Calculations on CsCuZrSe3 (Cmcm) with r²SCAN+rVV10 yield a volume per atom of 26.3 Å3/atom. In the lab, CsCuZrSe3 (Cmcm) shows a volume of 26.32 Å³/atom (153 K, diffraction).
With r²SCAN, we obtain for Ca3Au2Zn2P4 (P-3m1) a volume per atom of 20.2 Å3/atom.
Calculations on ordered AlP₀.₂₅As₀.₇₅ (#25) (ε_[001] = -3%, uniaxial) with PBEsol yield a volume per atom of 22.1 Å3/atom.
With SevenNet-0 (machine-learned potential), we obtain for Pt₃Al (#59) a volume per atom of 15.3 Å3/atom.
With PBEsol, we obtain for PbSrTi₂O₆ (#123) (under 6 GPa) a volume per atom of 11.6 Å3/atom.
With r²SCAN, we obtain for Re3N (P-6m2) a volume per atom of 12.2 Å3/atom.
Calculations on Ba₂Au₂HgH₆ (#12) with r²SCAN yield a volume per atom of 17.9 Å3/atom.
With r²SCAN+U, we obtain for RbUCl5 (C2/c) a volume per atom of 36.0 Å3/atom.
Calculations on W₃Cr₂ (#123) with mBEEF yield a volume per atom of 13.8 Å3/atom.
With BEEF-vdW, we obtain for K₄Cu₃Ag (#25) a volume per atom of 35.5 Å3/atom.
Calculations on ScSbO₄ (#14) with r²SCAN yield a volume per atom of 11.8 Å3/atom.
With r²SCAN+rVV10, we obtain for Y5Bi4Se (I4/m) a volume per atom of 29.7 Å3/atom.
Calculations on monocalcium aluminate (CaAl₂O₄) (#4) with r²SCAN yield a volume per atom of 12.8 Å3/atom. When CaAl2O4 (P21/c) is measured, the volume is 12.73 Å³/atom (diffraction).
Calculations on ordered In₀.₅Ga₀.₂₅Al₀.₂₅P (#121) with r²SCAN yield a volume per atom of 22.9 Å3/atom.
Calculations on ZrAuCuIn (F-43m) with r²SCAN yield a volume per atom of 18.0 Å3/atom.
Calculations on FeCuSi (P63/mmc) with rev-vdW-DF2 (remark: not the ground state) yield a volume per atom of 11.4 Å3/atom.
With r²SCAN+rVV10, we obtain for C₁₀H₂₀MoN₂O₂ (#2) a volume per atom of 8.1 Å3/atom.
With r²SCAN+D3(BJ), we obtain for cyclododecasulfur (sulfur) a volume per atom of 25.5 Å3/atom. Experimentally, S (Pnnm) has a volume of 26.05 Å³/atom (diffraction).
With r²SCAN, we obtain for Nd₃Tl (#221) a volume per atom of 31.0 Å3/atom. As measured, it has a volume of 30.03 Å³/atom (diffraction).
With PET-MAD-S 1.6 (machine-learned potential), we obtain for LaCaPS (#166) a volume per atom of 27.4 Å3/atom.
With PET-MAD-S 1.6 (machine-learned potential), we obtain for SrAg₂Sn₂ (#129) a volume per atom of 25.6 Å3/atom. In the lab, SrAg2Sn2 (I4/mmm) shows a volume of 25.58 Å³/atom (diffraction).
With r²SCAN, we obtain for CsCl-type MgPd (#221) a volume per atom of 15.7 Å3/atom. When it is measured, the volume is 15.19 Å³/atom (diffraction).
With r²SCAN+U, we obtain for Na₂FeCl₂F₄ (#12) a volume per atom of 16.1 Å3/atom.
Calculations on TiCo (Pm-3m) with PBEsol yield a volume per atom of 12.7 Å3/atom.